[BLYP] K2YO6I (Fm-3m, no. 225) (remark: without LO-TO splitting): highest phonon wavenumber at q = 0 (without LO–TO splitting) = 711 cm⁻¹
[r2SCAN+rVV10, without spin-orbit coupling, at 300 K] AsS3 (R-3c, no. 167): electron DOS mass = 2.29 m_e, hole density-of-states effective mass = 3.87 m_e
[hybrid DFT (HSE06)] Ba2Cu3Se2O2 (I4/mmm, no. 139), (100)-oriented surface, 8.0 Å film (remark: doubtful): work function Φ = 4.6 eV
[hybrid DFT (HSE06)] InP, interstitial Pt diffusion, q = +1, unpaired electrons: 1: migration energy (E_m) for three-dimensional transport = 1.01 eV
[DFT (r2SCAN)] HfRhAuZn (I-4m2, no. 119): absorption cross section per unit volume of a small sphere in water from 400 to 700 nm = 12 μm²/μm³, absorption cross section per unit volume of a small sphere in water from 700 to 1350 nm = 3.8 μm²/μm³
[hybrid DFT (HSE06)] Fe3Ge (Fm-3m) (remark: doubtful: the run may have ended in a false, metastable or unconverged electronic or spin state): minimum optical phonon frequency ω_min at the Γ point (imaginary modes negative) = 164.9 cm⁻¹
[r2SCAN+U] PbCoPaO5 (C2/c, no. 15): V/N = 16 Å^3/atom
[DFT (r2SCAN)] NiGaCr4Se8 (F-43m): electron effective mass m_n* (density of states) = 0.93 m_e, effective DOS N_c (T = 300 K) = 2.2e+19 cm^-3, E(next same-spin CB) − E(lowest CB) = 0.24 eV, hole effective mass m_h* = 1.5 m_e, m_h* (DOS) = 2.4 m_e, VB effective density of states at 300 K = 9.1e+19 cm^-3
[hybrid DFT (HSE06)] Ti3RuPd4 (P4/mmm, no. 123): N(E) within ~0.2 eV of E_F = 0.363 states/eV per atom
[r2SCAN+rVV10] CsAgSnBr6 (P312): effective mass of electrons = 1.50 m_e
[WC] CaGe2S3 (I4/mmm, no. 139), on the lattice of CaSn2S3: effective mass of electrons = 0.20 m_e
[r2SCAN+U] Ba2TaVO6 (I4/mmm, no. 139): rigidity modulus = 103 GPa, modulus of elasticity = 257 GPa, Poisson's ratio σ = 0.24, crystallographic density D_x = 7.52 g cm⁻³, bulk modulus B = 167 GPa, universal anisotropy index A^U = 0.05
[rev-vdW-DF2] tetragonal TlInSe2 (I4/mcm): isotropic modulus of rigidity = 14.5 GPa, effective isotropic Young modulus Y = 37.1 GPa, Poisson coefficient ν in the isotropic approximation = 0.283, C11 = 44.2 GPa, C12 = 17.4 GPa, C13 = 16.1 GPa; vs experimental value: C11 42.11 GPa (single crystal, ultrasonic pulse-echo overlap), C12 12.59 GPa (single crystal, ultrasonic pulse-echo overlap), C13 8.93 GPa (single crystal, ultrasonic pulse-echo overlap)
[DFT (r2SCAN)] Cu2AuZn5 (Fmmm, no. 69): V/N = 14 Å^3/atom
[r2SCAN+rVV10] cyanospinel K2Cd(CN)4: V/N = 24 Å^3/atom; vs experimental value: volume 24.06 Å³/atom (diffraction)
[r2SCAN with HSE06's shift] amorphous arsenic-antimony-selenium (14 at.% As, 40 at.% Sb and 46 at.% Se) (remark: a learned potential made the glass): refractive index (1550 nm) = 3.755
[r2SCAN+rVV10] Rb3GaCl6 (Cmc2_1, no. 36): E_hull = 73 meV atom⁻¹, E_coh = 3.26 eV/atom, crystallographic density D_x = 2.80 g cm⁻³
[r2SCAN+rVV10] Ba3In2SnBi6 (P-3m1, no. 164) (remark: metallic, and in good metals electrons carry most of the heat): B/G = 3.50, P-wave velocity V_P = 2.32 km/s, shear wave velocity = 1.05 km/s, average sound velocity = 1.19 km/s, θ_D = 107 K, theoretical minimum κ_L = 0.22 W m-1 K-1
[r2SCAN+rVV10 with HSE06 band edges] WSe2(0001) on Mg2GeO4(111): VBO (WSe2 relative to Mg2GeO4) = 4.35 eV, CBO (WSe2 relative to Mg2GeO4) = 0.51 eV
[DFT (PBEsol)] SrLiSn (P-6m2, no. 187) (remark: doubtful): mean Fermi speed = 7.102 10⁵ m/s
[DFT (r2SCAN)] tialite (Al2TiO5): √⟨u²⟩ per Cartesian component for Al at 0 K = 0.043 Å, √⟨u²⟩ per Cartesian component for Ti at 0 K = 0.036 Å, √⟨u²⟩ per Cartesian component for O at 0 K = 0.052 Å
[DFT (r2SCAN)] Pd9Sn2Sb (P4/mmm, no. 123): imaginary part of the interband dielectric function at 3 eV = 11, imaginary part of the interband dielectric function at 5 eV = 6.5
[r2SCAN+rVV10 and r2SCAN] CsLuS2 (P6_3/mmc, no. 194): Froehlich coupling parameter of the electron polaron = 1.69, electron polaron binding energy E_p = 57 meV, polaron mass for electrons = 0.64 m_e
[DFT (r2SCAN)] CaMgSe2 (R-3m), at 600 K: cutoff frequency for 50% of the phonon heat transport in 100 nm grains = 94 cm⁻¹, cutoff frequency for 90% of the phonon heat transport in 100 nm grains = 155 cm⁻¹
[DFT-LDA] CdZn4S2Se3 (R3m, no. 160), (11-20)-oriented surface, 6.0 Å film: surface EA = 4.0 eV
[optB86b-vdW] SrCaIr2Fe2Ge4 (C222, no. 21): N(E) within ~0.2 eV of E_F = 0.850 states/eV per atom, spin polarization ratio near the Fermi energy = -61.56 %, highest spin moment of any atom = 1.359 μB
[DFT (r2SCAN)] La3BeSbS7 (P6_3, no. 173): specific isochoric heat capacity c_v at T = 298 K = 0.355 kJ/(kg K)
[DFT (r2SCAN)] Tb2CdGe2 (P4/mbm): absorption cross section per unit volume of a small sphere in water from 400 to 700 nm = 11 μm²/μm³, absorption cross section per unit volume of a small sphere in water from 700 to 1350 nm = 4.9 μm²/μm³
[DFT (r2SCAN)] HfZrLiCuSn4 (Pmm2, no. 25): reflectivity R(λ = 589 nm) = 52.42 %, refractive index at a wavelength of 589 nm = 3.465, optical extinction coefficient at a wavelength of 589 nm = 3.032, refractive index at a wavelength of 193 nm = 1.153, optical extinction coefficient at a wavelength of 193 nm = 2.588
[r2SCAN + spin-orbit coupling] wurtzite MgSe, electrons in the conduction band: Seebeck coefficient S at T = 300 K and doping concentration 1e+18 cm⁻³ = -299 μV K⁻¹, Seebeck coefficient S at T = 300 K and doping concentration 1e+19 cm⁻³ = -125 μV K⁻¹, Seebeck coefficient S at T = 300 K and doping concentration 1e+20 cm⁻³ = -33 μV K⁻¹
[DFT (r2SCAN)] Mg3IrZn2 (P2/m, no. 10) (remark: metallic, and in good metals electrons carry most of the heat): B/G = 1.90, P-wave velocity V_P = 4.56 km/s, shear wave velocity = 2.53 km/s, average sound velocity = 2.82 km/s, θ_D = 333 K, theoretical minimum κ_L = 0.84 W m-1 K-1
[DFT (r2SCAN)] MgAu14Ga (P4/mmm, no. 123): V/N = 17 Å^3/atom